Q: What does PET-OMAD-S (machine-learned potential) give for the barium lead fluoride BaPbF<sub>4</sub> [P4/mmm]?
A: The cell volume per atom is 18.2 Å³/atom.

Task: estimate the DFT (PBEsol) result for cobalt monoboride [Pnma].
Answer: cell volume per atom 7.5 Å³/atom
In experiments on it, the volume is 7.86 Å³/atom (diffraction).

Q: What does DFT (r2SCAN) give for intermetallic ReBe<sub>12</sub> [I4/mmm]?
A: The cell volume per atom is 8.2 Å³/atom.

Q: What does hybrid DFT (HSE06) give for LiCu2PS4 [I-42m]?
A: The cell volume per atom is 18.2 Å³/atom.

Task: estimate the r2SCAN+rVV10 result for intermetallic Rb<sub>3</sub>AuPb<sub>2</sub>Sn<sub>2</sub> [Pmmn].
Answer: cell volume per atom 39.0 Å³/atom

Q: What does DFT (r2SCAN) give for Zr3In [Pm-3m]?
A: The cell volume per atom is 22.3 Å³/atom.
Experiment gives Zr3In (Pm-3m) a volume of 22.18 Å³/atom (diffraction).

Task: estimate the DFT (r2SCAN) result for Ni2PtO4 [Cmmm].
Answer: cell volume per atom 10.8 Å³/atom

Q: What does r2SCAN+rVV10 give for BiCuP<sub>2</sub>Se<sub>6</sub> [P-31c]?
A: The cell volume per atom is 24.6 Å³/atom.
As measured, it has a volume of 24.57 Å³/atom (293 K, diffraction).

Q: What does DFT (r2SCAN) give for the lithium nickel germanide LiNi<sub>2</sub>Ge<sub>2</sub> [P-3m1]?
A: The cell volume per atom is 13.2 Å³/atom.

Q: What does DFT (PBEsol) give for gold (under 3 GPa)?
A: The cell volume per atom is 16.7 Å³/atom.
In the lab, Au (Fm-3m) at ambient pressure shows a volume of 16.96 Å³/atom (diffraction).

Q: What does DFT (PBEsol) give for ScAuGe [P63mc] (+1% biaxial strain in the (0001) plane)?
A: The cell volume per atom is 18.4 Å³/atom.
Experiment gives unstrained ScAuGe (P63mc) a volume of 18.34 Å³/atom (diffraction).

Q: What does DFT (PBE) give for ilmenite-type zinc metatitanate [R-3]?
A: The cell volume per atom is 10.7 Å³/atom.